With r2SCAN, we obtain for ordered Na0.5Li0.5S (P63/mmc, no. 194) a cell volume per atom of 19.4 Å^3/atom.
In the lab, BP (F-43m) at ambient pressure shows a volume of 11.68 Å³/atom (diffraction). With PBEsol, we obtain for wurtzite BP (at p = 8 GPa) a cell volume per atom of 11.1 Å^3/atom.
With r²SCAN, for the best-conducting or the mean polarisation, we obtain for Cu9Al16 (Fm-3m, no. 225) a lowest plasmon energy (best-conducting or mean polarization) of 1.78 eV.
Calculations on TaO(AsO4) (P21/c) with r2SCAN yield a high-frequency dielectric constant ε∞ of 3.62, a minimum optical phonon frequency at q = 0 of 45 cm-1, a highest Γ-point phonon frequency including LO–TO splitting of 1061 cm-1 and a mean polar phonon frequency of 206 cm-1.